Simulation summary

Ba$_{3}$In$_{2}$O$_{6}$ (I4/mmm, no. 139), +1% uniaxial strain along [110]
functional: DFT (PBEsol)
lowest zone-centre optic mode frequency (negative when imaginary): 52.03 cm^-1
⟨ε$_{∞}$⟩: 4.823
n$_{∞}$ (orientational average): 2.196

C12H14N2O (P21)
functional: HSE06 hybrid DFT
calculated E$_{g}$^dir: 5.23 eV
calculated E$_{g}$ (with SOC): 5.18 eV

In2Se3 (Imm2)
functional: r²SCAN+rVV10 shifted to the HSE06 gap
calculated optical absorption onset relative to E$_{g}$: 0.26 eV
direct optical absorption onset E$_{onset}$ at 10 μm⁻¹: 2.95 eV
direct-transition absorption coefficient α(589 nm): 3.7 per μm
ideal solar cell efficiency η (thickness L = 0.5 μm, direct absorption): 24.2 %

PuSi2 (P6/mmm)
functional: r2SCAN meta-GGA
ρλ along the worst axis: 48.1 ×10⁻¹⁶ Ω m²

GaAlTe3 (Cc), (010) surface
functional: the study of adsorption in HSE06+D4 (starting from r²SCAN+rVV10's structures)
HSE06+D4 adsorption energy of hydrogen: 0.55 eV

ScHfFe2 (P4/mmm)
functional: r2SCAN meta-GGA
remark: With all its spins parallel, the crystal lies 10 meV per spin above this order in r2SCAN, which is far less than in the model. So its spins don't follow the model, and none of these values can be relied on
Weiss constant θ: 692 K

Bi2Se3 (Pmmn)
functional: r²SCAN+rVV10
bulk elastic modulus: 34 GPa
measured: Bi2Se3 (rhombohedral tetradymite, R-3m): bulk modulus = 53 GPa (300 K, high-pressure powder XRD)

Ca$_{2}$ZnO$_{3}$ (Cmc2$_{1}$, no. 36), N substituting for O, site 4a at 0 0.37 0.05
functional: r²SCAN with HSE06 band edges
(+3/+2) level relative to the valence band maximum: 0.43 eV
(+3/+2) level's depth below the conduction band minimum: 3.64 eV
(+2/0) level relative to the valence band maximum: 1.41 eV
(+2/0) level's depth below the conduction band minimum: 2.66 eV
(0/-1) level relative to the valence band maximum: 2.20 eV
(0/-1) level's depth below the conduction band minimum: 1.87 eV

Hf$_{6}$RhBi$_{2}$ (P$\bar{6}$2m, no. 189)
functional: r2SCAN meta-GGA
Hf 5d partial density of states at the Fermi level per eV per Hf atom: 0.64
Rh 4d partial density of states at the Fermi level per eV per Rh atom: 0.29
Bi 6s partial density of states at the Fermi level per eV per Bi atom: 0.005
Bi 6p partial density of states at the Fermi level per eV per Bi atom: 0.041

La$_{6}$YIn$_{2}$ (C2/m, no. 12)
functional: r2SCAN meta-GGA
elastic constant C$_{44}$: 27.2 GPa
elastic constant C$_{55}$: 18.5 GPa
elastic constant C$_{66}$: 27.1 GPa
elastic constant C$_{15}$: 0.7 GPa
elastic constant C$_{25}$: 1.6 GPa
elastic constant C$_{35}$: -1.3 GPa

monolayer PdSe2 on Pt(100)
functional: r²SCAN+rVV10
remark: the sheet didn't stay whole
unrelaxed interfacial cleavage energy: 2.770 J m⁻²
vertical distance between the monolayer and the surface: 1.977 Å
contact work function: 5.803 eV
ΔE$_{vac}$ on adding the sheet: -0.643 eV

Sr$_{3}$Mg$_{3}$In$_{8}$ (Immm, no. 71)
functional: r2SCAN meta-GGA
volume-normalized absorption cross section of a small nanosphere in water (400–700 nm): 12 μm²/μm³
volume-normalized absorption cross section of a small nanosphere in water (700–1350 nm): 4.3 μm²/μm³

BSi2As (I-42d), +1% biaxial strain in the (100) plane
functional: r2SCAN meta-GGA
lowest zone-centre optic mode frequency (negative when imaginary): 158.9 cm^-1

ZnMoO$_{4}$ (P2$_{1}$/c, no. 14)
functional: r2SCAN meta-GGA
bulk elastic modulus: 54 GPa

V$_{6}$AuSn (Amm2, no. 38)
functional: r2SCAN meta-GGA
elastic constant C$_{11}$: 272 GPa
elastic constant C$_{12}$: 113 GPa
elastic constant C$_{13}$: 61.0 GPa
elastic constant C$_{22}$: 197 GPa
elastic constant C$_{23}$: 111 GPa
elastic constant C$_{33}$: 208 GPa

LaIrZn (Pnma, no. 62)
functional: r2SCAN meta-GGA
interband contribution to ε$_{2}$ at 3 eV: 15
interband contribution to ε$_{2}$ at 5 eV: 7.9